First-principles data

Within DFT-HSE06, YCrF5 (P21/c) is found to have a calculated E_g (direct) of 4.67 eV.
Within DFT-HSE06, BaS₂ (C2/c) is found to have a calculated E_g (direct) of 2.73 eV and a calculated E_g (with SOC) of 2.70 eV. Experiment gives BaS2 (C2/c) a band gap of 2.72 eV (nanostructure, diffuse reflectance).
Within DFT-HSE06, Cs₂Mn(AsO₄)(CO₃) (P2₁/m) is found to have a calculated E_g (direct) of 3.55 eV.
Within r²SCAN+rVV10, Na₂BaSnS₄ (I-42m) is found to have a calculated E_g (direct) of 3.07 eV and a calculated E_g (with SOC) of 3.03 eV. When Na2BaSnS4 (I-42d) is measured, the band gap is 3.27 eV (powder). When Na2BaSnS4 (tetragonal, I-42d) is measured, the band gap is 3.27 eV (single crystal).
Within DFT-HSE06, half-Heusler ZrNiPb is found to have a calculated E_g (direct) of 1.23 eV, a calculated E_g (with SOC) of 0.40 eV and a calculated direct gap E_g,dir with spin-orbit coupling included of 0.85 eV.
3R-AgNiO₂ was studied in DFT-HSE06, where its calculated E_g (direct) equals 0.73 eV.
Within DFT-HSE06, C₇H₄FeN₂O₆ (Pna2₁) is found to have a calculated E_g (direct) of 1.82 eV.
LiAcOsH₆ (P-6m2) was studied in DFT-HSE06, where its calculated E_g (direct) equals 1.34 eV, its calculated E_g (with SOC) equals 0.51 eV and its calculated direct gap E_g,dir with spin-orbit coupling included equals 1.22 eV.